First-principles data

Rb5AgO2Te [P4/mmm], on the lattice of Cs5AgO2Te; evGW0@r2SCAN; calculated band gap Eg 2.5 eV
ZnGe13Si17P [Pm, monoclinic]; r2SCAN; calculated band gap Eg 0.0 eV
Li3PaNp3S8 [R-3m, rhombohedral]; HSE06; calculated band gap Eg 1.5 eV
Ba4Pt [Pm-3m, cubic]; r2SCAN; calculated band gap Eg 0.0 eV
Mg0.75Zn0.25Se [P63mc], random alloy; HSE06; calculated band gap Eg 3.3 eV
TiTaNiPt [P4mm]; r2SCAN; calculated band gap Eg 0.0 eV
SnGeSe4 [C2/m, monoclinic], under biaxial strain of +0.75% in the (100) plane; N12-SX; calculated band gap Eg 0.9 eV
Ac2ZnCoO6 [Fm-3m, cubic]; HSE06; calculated band gap Eg 2.0 eV
BaSnF6 [Fm-3m]; HSE06; calculated band gap Eg 8.2 eV
LaNiIrO6 [P312, trigonal]; HSE06; calculated band gap Eg 1.7 eV
PdCu4Sb [F-43m, cubic], [001]–[110] shear strain: +3.38%; LDA; calculated band gap Eg 0.0 eV
Ag5Al [P4/mmm, tetragonal], [100] axis strained uniaxially by +1.5%; HSE06; calculated band gap Eg 0.0 eV
BeCdSeTe [P3m1, trigonal]; PBE0; calculated band gap Eg 2.9 eV
Bi2Se2Te [R3m, rhombohedral]; r2SCAN+D4; calculated band gap Eg 0.7 eV; vs observed: Bi2Se2Te (alloy, R-3m): band gap 0.25 eV (ARPES at 10-80 K)
Tl3CmS3 [P21/m, monoclinic]; HSE06; calculated band gap Eg 1.6 eV
GaAs3 [R3m, rhombohedral]; r2SCAN+rVV10; calculated band gap Eg 0.0 eV
monoclinic ZrO2 [P21/c, monoclinic]; optB88-vdW; calculated band gap Eg 3.8 eV; vs observed: band gap 5.5 eV
MnReAl10 [Imm2, orthorhombic]; AM05; calculated band gap Eg 0.0 eV
TlPbAsF6 [P3, trigonal]; HSE06; calculated band gap Eg 4.8 eV
C6H8KNO4 [C2/c]; HSE06; calculated band gap Eg 4.1 eV
Cd2Ta3O8 [C2/m, monoclinic]; HSE06; calculated band gap Eg 0.0 eV
Na4Er3InO8 [R-3m, rhombohedral]; HSE06 (remark: 4f levels left out); calculated band gap Eg 4.5 eV
HfV3P2 [I4mm, tetragonal]; HSE06; calculated band gap Eg 0.0 eV
La5RuPb3 [P63/mcm]; r2SCAN; calculated band gap Eg 0.0 eV